Calculated properties

2H-aluminum phosphide by G0W0 with the Wannier-Mott model (from r2SCAN) (remark: estimated for the indirect exciton, with the direct one at 3.54 eV, and with the binding by the Wannier-Mott model) → calculated optical gap E$_{opt}$ from G_0W_0 plus the Bethe-Salpeter equation 3.00 eV; vs lab value: AlP (F-43m): band gap = 2.45 eV (300 K)
cation-ordered wurtzite WZn$_{3}$N$_{4}$ by G0W0 with the Bethe-Salpeter equation (from r2SCAN) (remark: estimated for the indirect exciton, with the direct one at 3.75 eV) → calculated optical gap E$_{opt}$ from G_0W_0 plus the Bethe-Salpeter equation 3.51 eV; vs lab value: band gap = 4.0 eV (powder, diffuse reflectance)